First-principles data

Crystal  Symmetry  System  Functional  Remark  Result  lab value
RbInI2  R-3m  -  r²SCAN+rVV10  -  m* of holes parallel to the (001) plane 3.0 m_0; hole effective mass along [001] 5.2 m_0  -
titanium(IV) oxysulfate (TiO(SO4))  Pnma, no. 62  -  DFT (r2SCAN)  -  effective mass of electrons 1.30 m_0  -
(11-20) SrLaCu2Sb2 surface  P-3m1, no. 164  8.8 Å thick film  DFT (LDA)  -  N(E) within ~0.2 eV of EF 0.376 states/eV per atom  -
Ba17Sr12  R3m  -  DFT (r2SCAN)  -  magnetization 0.012 T; electron spin polarisation at εF 6 %  -
BaMn(PO4)2  C2/m, no. 12  evaluated at temperature T = 300 K  r²SCAN+U  -  cutoff frequency for 50% of the phonon heat transport in 100 nm grains 130 cm^-1; cutoff frequency for 90% of the phonon heat transport in 100 nm grains 402 cm^-1  -
B3AsP2  Cmc21  -  DFT (r2SCAN)  -  modulus of rigidity 162 GPa; Young's modulus (Y) 363 GPa  -
Ba5Sr2Nb3O15  I4, no. 79  -  DFT (r2SCAN)  -  magnetic moment 0.04 μB/atom  -
B1 yttrium mononitride  -  +0.75% [001] uniaxial strain  DFT (PBEsol)  -  average volume per atom 14.4 A^3/atom  unstrained YN (Fm-3m): volume 14.65 Å³/atom (diffraction)
VRh4Zn2In  P4/mmm, no. 123  -  DFT (r2SCAN)  -  ε′(633 nm) 12; imaginary part of the dielectric function at 633 nm 34  -
Hf3Ti3NiSb2  P-62m, no. 189  -  DFT (r2SCAN)  -  density of states at the Fermi level 0.45 per eV per atom  -
Na2CdSTe  P3m1, no. 156  -  DFT (PBEsol)  -  frequency of the lowest Γ-point optical mode (negative values denote imaginary frequencies) 75.85 cm^-1  -
ZrSeS  P3m1, no. 156  -  BLYP  it relaxed far from the starting structure  ΔHf -1.54 eV per atom  -
wadeite-type K2HfSi3O9  -  -  r²SCAN shifted to the HSE06 gap  -  long-wavelength index of refraction 1.62; optical permittivity ε_opt 2.62; real part of the complex refractive index at 589 nm 1.63; Δn(λ → ∞) 0.021; birefringence (λ = 589 nm) 0.023; constringence 66  -
alpha-PbO2-type silicon dioxide  -  -  DFT (PBEsol)  -  average volume per atom 7.7 A^3/atom  SiO2 (P3221): volume 12.55 Å³/atom (diffraction)
amorphous SiO2/predominantly crystalline HfO2 with an oxide layer of 75% germanium and 25% titanium  -  -  r²SCAN with HSE06's opening  a learned potential made the glass  computed band gap of the slab 4.497 eV  -
Y4AlGe3  Pmm2, no. 25  -  DFT (r2SCAN)  -  ε″ (interband, 3 eV) 13; ε″ (interband, 5 eV) 9.5  -
monoclinic lanthanum orthotantalate  -  -  hybrid DFT (HSE06)  -  computed smallest direct gap 5.17 eV; computed energy gap including spin-orbit interaction 5.02 eV  -
Ti3SiC  Pm-3m, no. 221  -  SevenNet-l3i5 (machine-learned potential)  -  ΔHf -0.71 eV per atom  -
CsInSnBr4  I4mm  -  hybrid DFT (HSE06)  -  computed energy gap 1.65 eV  -
ordered AgIn0.5Al0.5Se2  I-4, no. 82  antisite Al on the In sublattice, at the defect's most favorable μ limit  r²SCAN+rVV10 with HSE06 band edges  -  formation energy for EF in the middle of the band gap 0.05 eV  -
Sr3Au4  Immm, no. 71  -  DFT (r2SCAN)  -  density of states at the Fermi level 0.43 per eV per atom  -
half-Heusler TaIrSn  -  -  DFT (LDA)  -  directionally averaged hole effective mass (harmonic mean) 0.678 m_0; GH 81.42 GPa; Hill Young's modulus EH 216.1 GPa; C11 304.4 GPa; C12 160.1 GPa  -
Mg2InSn2  P4/mbm, no. 127  -  DFT (r2SCAN)  -  ε′(633 nm) -27; imaginary part of the dielectric function at 633 nm 46  -
ScAgNiSn  F-43m, no. 216  -  PET-OMat-S (machine-learned potential)  -  frequency of the lowest Γ-point optical mode (negative values denote imaginary frequencies) 87.20 cm^-1  -